r2SCAN+D3(BJ) gives titanium tungsten sulfide (TiWS4) (Cm, #8) a volume of 18.4 Å³/atom.

PBE predicts that RhAs (rhodium monoarsenide) (P2_13, #198) has a volume of 15.5 Å³/atom. Measurements on RhAs (Pnma) find a volume of 15.09 Å³/atom (diffraction).

PBE predicts that titanium niobium indium boride (TiNb2InB4) (P-6m2, #187) has a volume of 11.7 Å³/atom.

r2SCAN gives Cs2TlAs5S9 (P1, #1) a volume of 31.2 Å³/atom.

r2SCAN predicts that face-centered cubic barium metal has a volume of 67.2 Å³/atom. Experiment gives Ba (Im-3m) a volume of 62.50 Å³/atom (5 K, diffraction).

r2SCAN gives Li4Mn2ZnGeAs2 (Imm2, #44) a volume of 16.8 Å³/atom.

Vashishta (force field) predicts that SiO2 (silicon dioxide) (Cc, #9) has a volume of 14.4 Å³/atom. In the lab, it shows a volume of 14.74 Å³/atom (diffraction).

MACE-MPA-0+D3(BJ) (machine-learned potential) gives Hg4MgTe5 (Imm2) a volume of 34.9 Å³/atom.